zincblende AlP (space group F-43m), shear strain of +3.6% between the [110] and [001] directions / GW (G0W0 from LDA) / calculated minimum direct energy gap: 3.762 eV; vs lab value: unstrained AlP (F-43m): smallest direct gap = 3.62 eV (experimental value from Madelung's handbook)
HoOBr (space group P4/nmm) / DFT (PBE) (remark: 4f levels left out) / calculated bandgap energy: 4.53 eV
LiCuZrI6 (space group P3) / r2SCAN+D4 / crystal density: 4.83 g/cm^3 / formation energy ΔEcp relative to the most competing phases: 22 meV atom⁻¹
AgHg2In (space group P4/mmm) / r2SCAN meta-GGA / total magnetic moment per atom: 0.00 Bohr magnetons per atom
rock-salt BaS (space group Fm-3m), -2.4% biaxial strain in the (110) plane, other dimensions held / DFT (PBEsol) / wavenumber of the lowest-lying optical phonon at the Brillouin zone centre (negative if imaginary): 154.3 cm-1 / average ε∞: 5.206 / direction-averaged n(0): 2.282; vs lab value: unstrained BaS (Fm-3m): refractive index = 2.155 (at 589 nm, 298 K); unstrained BaS (rock-salt, Fm-3m): electronic permittivity = 4.5
LiRuRhSb (space group P4/nmm) / r2SCAN meta-GGA / shear modulus μ: 89 GPa / Young's modulus of elasticity: 229 GPa
NaMn2SbTe (space group I41md) / r2SCAN meta-GGA / total magnetic moment per atom: 0.00 Bohr magnetons per atom
SrIn6Al (space group Fm-3m), wavelength: 532, thickness: 10 / PBEsol, from the optical spectrum / intraband plasma energy ħω_p: 6.96 eV
ordered HgTe0.5S0.5 (space group P-4m2) / r2SCAN meta-GGA / mixing enthalpy with respect to F-43m HgTe and F-43m HgS: 31.55 meV atom⁻¹
KLaTi2S6 (space group C2/m) / r2SCAN meta-GGA / crystal density: 2.74 g/cm^3 / cohesive energy: 4.90 eV per atom
Rb2SnTe5 (space group I4/mcm) / r2SCAN+rVV10 / shear modulus μ: 12 GPa / Young's modulus of elasticity: 30 GPa
L12 ScAl3 / DFT (PBEsol) / electron-phonon resistivity at 300 K: 6.3 micro-ohm cm
ZrSeS (space group P3m1) / r2SCAN+rVV10 / calculated bandgap energy: 0.91 eV; vs lab value: ZrSeS (P-3m1): band gap = 1.46 eV (single crystal, n-type, approximate)
CrMoO4 (space group I41md), double counting: following, kelvin: 600 / PBEsol+DMFT at 600 K, paramagnetic / DMFT band gap in the paramagnetic phase: 0.6 eV / maximum persistent local magnetic moment along one axis in the paramagnetic state (DMFT): 2.9 μ_B / maximum instantaneous local moment along a single axis (DMFT): 3.06 μ_B
K3RhH4F10 (space group P-1) / r2SCAN+rVV10 / total magnetic moment per atom: 0.00 Bohr magnetons per atom
RhSbS (space group P213) / r2SCAN meta-GGA / shear modulus μ: 81 GPa / Young's modulus of elasticity: 201 GPa
YPd2In (space group Fm-3m) / DFT (PBEsol) / electronic DOS in a window of about ±0.2 eV centered on the Fermi energy: 0.500 states/eV per atom / ⟨vF⟩: 6.639 10⁵ m/s / G_VRH: 34.41 GPa / modulus of elasticity (Hill average): 94.15 GPa / C11: 150.6 GPa / C12: 103.2 GPa
ordered Ga0.25Al0.75As (space group R3m) / PET-OMAD-S (machine-learned potential) / C44: 31.77 GPa / ν_VRH: 0.269 / HV (empirical estimate): 5.485 GPa / longitudinal sound speed in the polycrystalline material: 5.302 km/s / isotropic aggregate VS: 2.981 km/s / Debye temperature from elastic constants: 347.9 K
alpha-CdSO4 (space group Pmn21) / r2SCAN meta-GGA / crystal density: 4.71 g/cm^3 / formation energy ΔEcp relative to the most competing phases: -92 meV atom⁻¹ / cohesive energy: 4.10 eV per atom; vs lab value: density = 4.691 g/cm³ (293 K)
Co4Cr16O39 (space group Pmm2) / r2SCAN+U / B0: 231 GPa
InSbSe2Te, Sn_Sb center in a sheet, 25% Sn doping / r2SCAN meta-GGA (remark: doubtful) / total spin magnetic moment of the cell: 0.409 μ_B / maximum spin magnetic moment on a single atom: 0.037 μ_B
NaAsH2 (space group C2) / r2SCAN+rVV10 / dn_avg/dP: 42.37 10⁻³ per GPa / maximum stress-optic coefficient: 50.25 per TPa / maximum acousto-optic figure of merit M2 for longitudinal waves: 107.89 10⁻¹⁵ s³/kg / maximum Brillouin figure of merit n⁷p²/(ρv): 1090 10⁻⁹ m² s/kg
AuGa9 (space group R32) / r2SCAN meta-GGA / crystal density: 7.07 g/cm^3 / formation energy ΔEcp relative to the most competing phases: 179 meV atom⁻¹ / cohesive energy: 2.79 eV per atom / Fermi-level density of states: 0.37 per eV per atom
rocksalt MgO, ε_biax = -2.4% in the (111) plane / DFT (PBEsol) / lattice constant a: 4.161 Å / crystal density: 3.718 g/cm^3 / average nearest-neighbour interatomic distance: 2.081 Å / d_min(O–first shell): 2.081 Å / longest center-to-vertex distance in the O coordination polyhedron: 2.081 Å / out-of-plane strain normal to (111): 0.839 %; vs lab value: unstrained MgO (face-centred cubic, Fm-3m): a = 4.213 Å; unstrained MgO (periclase, Fm-3m): density = 3.6 g/cm³ (specific gravity)